Formula, Symmetry, Case, Functional, Remark, Result, expt.
Ni(001) on LiNbO3(11−20) (lithium niobate structure), -, -, r2SCAN+rVV10, this method failed a lab check: a work of adhesion's change between two substrates, work of separation 1.71 J/m²; work of adhesion (at most twice the metal's surface energy) 1.71 J/m²; contact angle 114 degrees, -
Sr3Ag2, R-3, "(10-11) surface, ending in Ag over Sr and Sr", r²SCAN, -, tensile surface stress averaged over directions 0.0 N/m, -
"a-HfO2-Al2O3-La2O3-SiO2 (19.9 mol% Al2O3, 11.5 mol% SiO2 and 8.3 mol% La2O3, balance HfO2)", -, -, r²SCAN, a learned potential made the glass, static dielectric constant 14.785, -
Sr3Sc2O5Se, P4/mmm, -, N12, -, lowest optical phonon at the zone centre (negative if imaginary) 25.69 cm⁻¹; mean electronic relative permittivity 4.766; long-wavelength refractive index (mean over directions) 2.183; birefringence (extraordinary less ordinary index) -0.012, -
amorphous Ge36Te42Se22, -, -, r2SCAN+rVV10, a learned potential made the glass, density 5.08 g/cm³, -
InIr5Mg2B2, "P4/mbm, no. 127", -, r²SCAN, -, nearest neighbours (Ir–B) 2.15 Å; nearest neighbours (Ir–In) 2.71 Å; nearest neighbours (Mg–B) 2.73 Å, -
full-Heusler GaVRu2, -, -, r²SCAN, -, mean on site force constant (Ru) 238 N/m; mean on site force constant (V) 156 N/m; mean on site force constant (Ga) 182 N/m, -
Cu3FrS2, "P-3m1, no. 164", -, r2SCAN+rVV10, -, elastic constant (C11) 39.6 GPa; elastic constant (C12) 12.6 GPa; elastic constant (C13) 17.8 GPa; elastic constant (C33) 21.7 GPa; elastic constant (C44) 18.8 GPa; elastic constant (C14) -12.7 GPa, -
Hf2S3Se, "Pm, no. 6", "(100) biaxial strain, ε = -0.75%", r2SCAN+D3(BJ), -, lowest optical phonon at the zone centre (negative if imaginary) 60.17 cm⁻¹, -
ZnPt2Au, "I-4m2, no. 119", "(001) biaxial strain, ε = -3%", r²SCAN, -, volume 15.2 Å³/atom, -
Rb2Ge3Br8, "C2/m, no. 12", -, r2SCAN+rVV10, -, energy above hull 61 meV/atom; cohesive energy 2.96 eV/atom; density 3.77 g/cm³, -
KI2F12H, "I4/mcm, no. 140", -, r²SCAN, -, energy above hull 0.0 meV/atom; cohesive energy 2.90 eV/atom; density 3.40 g/cm³; formation energy with spin-orbit coupling -1.876 eV/atom, -
Mg2C3, Pnnm, -, PBEsol+D3(BJ), doubtful: it includes the strain energy of another functional's geometry, formation energy 0.20 eV/atom, formation enthalpy = 79.5 kJ/mol (298 K)
PtIr2V3, "P4/mmm, no. 123", -, r²SCAN, -, plasma frequency 5.14 eV; rms Fermi velocity 4.00 ×10⁵ m/s; resistivity times mean free path 8.30 ×10⁻¹⁶ Ω m²; lowest plasma frequency 4.35 eV; highest plasma frequency 5.49 eV; resistivity times mean free path along best axis 6.93 ×10⁻¹⁶ Ω m², -
NbTiSrTl5Se8, "Pc, no. 7", -, r2SCAN+rVV10, -, shear modulus 8 GPa; Young's modulus 21 GPa, -
Ba5Si2N6, "P212121, no. 19", "C-on-N substitution, on the 4a site, fractional coordinates 0.06, 0.82, 0.39", HSE, -, transition level above valence band (+3/+2) 0.29 eV; transition level below conduction band (+3/+2) 2.19 eV; transition level above valence band (0/-1) 1.46 eV; transition level below conduction band (0/-1) 1.01 eV, -
ZrSn2S3Se3, P3m1, -1% biaxial strain in the (0001) plane, HSE06+D3(BJ), -, lowest optical phonon at the zone centre (negative if imaginary) 24.37 cm⁻¹, -
Al6PdCa, "P4/mmm, no. 123", (103) face, r²SCAN, -, surface energy 1.19 J/m2, -
TiFe2Ba3O9, "P-3m1, no. 164", -, r2SCAN+U, -, site moments (Ti) -0.03 μB, -
SrIr3, R-3m, -, r²SCAN, -, states at the Fermi level per eV per atom of its element (Sr 4d) 0.20; states at the Fermi level per eV per atom of its element (Ir 5d) 1.16, -
Nb2Ga2Cu3CaO12, "Pn-3, no. 201", -, r²SCAN, -, elastic constant (C11) 376 GPa; elastic constant (C12) 138 GPa; elastic constant (C44) 102 GPa, -
Zn4MgSe2Te3, "R3m, no. 160", -, GGA-PBEsol, -, mean electron effective mass 0.10 m_e, -
SrMg9Al2, I41/amd, "(101) surface, ending in half a plane of Al over 2 Mg", r²SCAN, -, tensile surface stress averaged over directions 0.8 N/m, -
β-SbO2, C2/c, -, r2SCANh, -, theoretical band gap 3.59 eV, "SbO2 (Pna21): band gap = 3.26 eV (powder, UV-vis absorption at room temperature)"
AlRhIrTi, "I-4m2, no. 119", -, GGA-PBEsol, -, bulk modulus 234 GPa, -
Ba2SrCu3F14, C2/c, -, r²SCAN, -, net magnetic moment 0.00 μB/atom, -
AuRh2Sr6, "P-31m, no. 162", -, r²SCAN, -, interband ε2 (0.5 eV) 32; interband ε2 (0.75 eV) 28; interband ε2 (1 eV) 29; interband ε2 (1.25 eV) 20; interband ε2 (1.5 eV) 16; interband ε2 (2 eV) 9.9, -
anatase hafnia, -, -, r²SCAN, -, strongest infrared line 481 cm-1; strongest infrared line's intensity 2008 km/mol; total infrared intensity 3387 km/mol; highest polar longitudinal frequency 772 cm-1, -
PrPtAl, Pnma, -, r²SCAN, -, states at Fermi level with spin-orbit coupling 0.59 per eV per atom, -
Co4SbAs3S4, "P1, no. 1", -, MS1, -, mean electron effective mass 2.46 m_e, -
Sn2AgRh2, "P4/mbm, no. 127", "(100) face, film thickness 11.3 Å", MACE-MPA-0 (machine-learned potential), -, surface energy 1.18 J/m2, -
Au7Cu5, "C2/m, no. 12", -, r²SCAN, -, mean Bader basin volume (Cu) 11.4 Å³; mean Bader basin volume (Au) 17.8 Å³, -